DFT results

crystal & space group & method & mean electronic relative permittivity & long-wavelength refractive index (mean over directions) & birefringence (extraordinary less ordinary index) & experimental value \\
\hline
cubic titanium(IV) oxide & Fm$\bar{3}$m & DFT (PBEsol) & 10.03 & 3.167 & 0.000 & TiO2 (P42/mnm): electronic permittivity = 6.34 (average over crystal directions); TiO2 (anatase, I41/amd): refractive index = 2.6 (at 589 nm, natural mineral); TiO2 (rutile, P42/mnm): size of the birefringence = 0.287 (at 589 nm) \\
Li2TaNbO6 & R-3 & DFT (PBEsol) & 5.906 & 2.430 & 0.110 & - \\